First-principles data

Task: estimate the GW (G0W0 from LDA) result for rock-salt SrS (space group Fm-3m) (+1.2% biaxial strain in the (001) plane).
Answer: theoretical smallest direct gap 4.585 eV
Experimentally, unstrained SrS (NaCl structure, Fm-3m) has a smallest direct gap of 4.83 eV (2 K, at X).

Q: What does r²SCAN+U give for monoclinic Cr2Nb4O13 (space group C2/m, #12)?
A: The crystal density is 4.57 g/cc and the energy above the lowest-energy combination of other phases is 8 meV atom⁻¹.

Q: What does r2SCAN meta-GGA give for orthorhombic MoAlSi (space group Fdd2, #43)?
A: The maximum phonon frequency ω_max at the Gamma point (no NAC) is 446 cm-1, the min. optical phonon freq. is 148 cm-1 and the phonon ω_rms is 282 cm-1.

Task: estimate the DFT (PBE) result for cubic KTaO3 (potassium tantalate) (space group Pm-3m, #221) (biaxially strained by -3.6% in the (001) plane, cell otherwise fixed).
Answer: energy relative to the unstrained structure 60.08 meV atom⁻¹ and average in-plane stress (tensile positive) -22.61 GPa

Task: estimate the r²SCAN+rVV10 result for trigonal Eu2IF3 (space group P-3m1, #164).
Answer: site magnetic moment (max.) 6.74 μB, J_s 1.40 T and lowest energy among non-FM spin configurations, referenced to FM 1 meV per magnetic atom

Task: estimate the r²SCAN+rVV10 result for tetragonal Ca2As (space group I4/mmm, #139).
Answer: plasmonic quality factor −ε_1/ε_2 at 633 nm 0.00, R at 633 nm 28 %, daylight transmittance at a film thickness of 10 nm 62 % and reflectance difference between polarizations at 633 nm 7 points

Task: estimate the PET-MAD-S 1.6 (machine-learned potential) result for Al7N4P3 (space group R3m).
Answer: lowest q = 0 optical phonon frequency ν_opt (minus sign if imaginary) 63.43 cm-1

Q: What does PET-OMat, quasi-harmonic to first order (on a structure that the potential relaxed and DFT didn't) give for orthorhombic PrRuC2 (space group Amm2, #38)?
A: The direction-averaged linear CTE at 300 K (MLIP) is 10.4 ppm/K, the MLIP-predicted mode-averaged Gruneisen parameter at T = 300 K is 2.25, the α_a(300 K) from a machine-learned interatomic potential is 17.8 ppm/K, the linear thermal expansivity parallel to b at T = 300 K (machine-learned force field) is -19.7 ppm/K and the thermal expansion coefficient along the c axis at 300 K from a machine-learned potential is 33.1 ppm/K.

Task: estimate the r²SCAN+rVV10 result for LiBaLaCl6 (space group P3) (remark: without LO-TO splitting).
Answer: highest optical phonon frequency at Γ 240 cm-1

Task: estimate the r²SCAN+U result for Ca2V3O7 (space group P1).
Answer: site magnetic moment (max.) 1.48 μB, J_s 0.39 T and lowest energy among non-FM spin configurations, referenced to FM 7 meV per magnetic atom

Task: estimate the HSE06 hybrid DFT result for tetragonal CaB2O4 (calcium metaborate) (space group I-4, #82).
Answer: theoretical VBM–CBM gap 8.7 eV

Q: What does DFT (PBEsol) give for ZnSiN2 (space group P3m1) (+2% biaxial strain in the (10-10) plane)?
A: The hole effective mass m_h* harmonically averaged over directions is 0.570 m_e, the G_H is 93.55 GPa, the Young's modulus (Voigt–Reuss–Hill average) is 234.2 GPa, the energy relative to the unstrained structure is 8.763 meV atom⁻¹ and the average in-plane stress (tensile positive) is 7.058 GPa.

Task: estimate the r2SCAN meta-GGA result for tetragonal LiMg2Ga2 (space group P4/mbm, #127).
Answer: heat of formation -0.2 eV/atom

Task: estimate the HSE06@PBE result for SnSi2Ge3 (space group Imm2) (+1% uniaxial strain along [001], other dimensions held).
Answer: theoretical smallest direct gap 1.176 eV

Task: estimate the r2SCAN meta-GGA result for Ta (space group Im-3m) (+0.5% biaxial strain in the (001) plane).
Answer: atomic volume 18 Å³ per atom
Experimentally, unstrained Ta (Im-3m) has a volume of 18.06 Å³/atom (diffraction).

Q: What does DFT-LDA give for D022 vanadium trialuminide (space group I4/mmm, #139)?
A: The atomic volume is 14 Å³ per atom.